Calculated properties

SbAsP6 (R3) was studied in HSE06 hybrid DFT, where its computed energy gap equals 1.37 eV.
Rb2AgCl7 (C2/m) was studied in HSE06 hybrid DFT, where its computed energy gap equals 1.59 eV.
SrLaCu2Sb2 (P-3m1) was studied in HSE06 hybrid DFT, where its computed energy gap equals 0.00 eV.
oxyapatite (Ca10O(PO4)6) was studied in HSE06 hybrid DFT, where its computed energy gap equals 4.42 eV.
Within r2SCAN meta-GGA, LiAlSiO4·H2O (Pna21) is found to have a computed energy gap of 5.54 eV.
MoTa2W5 (Pm) was studied in r2SCAN+SOC, where its computed energy gap equals 0.00 eV.
Within r2SCAN meta-GGA, LaCu2Al3 (P6/mmm) is found to have a computed energy gap of 0.00 eV.
Within rSCAN, Ba2ScAuO6 (Fm-3m) is found to have a computed energy gap of 1.65 eV.
TlNdSe2 (R-3m) was studied in HSE06+D3 (remark: 4f levels left out), where its computed energy gap equals 1.45 eV.
Within DFT (PBEsol), B11 TiAg (P4/nmm) is found to have a computed energy gap of 0.00 eV.
Within r2SCAN meta-GGA, SnMo6S8 (R-3) is found to have a computed energy gap of 0.00 eV. Experiment gives SnMo6S8 (R-3) a band gap of 0 eV (a metal, no gap).
AgAsTeO6 (P-31c) was studied in HSE06 hybrid DFT, where its computed energy gap equals 2.11 eV.